| Compound | Symmetry | observed | Theory | Volume [Å³ per atom] |
|---|---|---|---|---|
| TaPt₂B | P6₃/mmc | - | r2SCAN meta-GGA | 13.9 |
| La₂Pd₄AgAl₃ | P4̄m2 | - | r2SCAN meta-GGA | 20.1 |
| LiTiPb₂O₆ | R3 | - | SevenNet-0 (machine-learned potential) | 13.0 |
| Sr₂SnS₃Se | Ama2 | - | HSE06 hybrid DFT | 28.5 |
| HfPtSn | F4̄3m | volume 20.94 Å³/atom (diffraction) | PBE+D3 | 21.1 |
| Y₂ScZn | P4mm | - | r2SCAN meta-GGA | 25.9 |
| NaBa₄B₁₀O₁₈BrF₂ | P2₁/c | volume 12.35 Å³/atom (296 K, diffraction) | r2SCAN meta-GGA | 12.4 |
| VPd₅Zn | P4/mmm | - | r2SCAN meta-GGA | 15.3 |
| Sc₂NbO₅ | P2₁/c | - | r2SCAN meta-GGA | 13.1 |
| Ba3ZnSe4 | R-3c | - | MACE-MPA-0 (machine-learned potential) | 33.3 |
| Ti₅Co₄Al | P4/mmm | - | r2SCAN+rVV10 | 13.8 |
| HfRh₂As₂ | P3̄m1 | - | GGA-PBEsol | 16.9 |